Compound	Case	experimental value	Theory	Computed energy band gap [eV]
Si	r2SCAN-optimized structure	band gap 1.1 eV (diamond cubic)	QSGW	1.45